U
Electron affinity: 0.31 eV

As
Electron affinity: 0.80 eV

K
Electron affinity: 0.50 eV

Lu
Electron affinity: 0.24 eV

Sb
Electron affinity: 1.05 eV

Rb
Electron affinity: 0.49 eV

Sc
Electron affinity: 0.18 eV

Hf
Electron affinity: 0.18 eV

Rh
Electron affinity: 1.14 eV

Zn
Electron affinity: no stable anion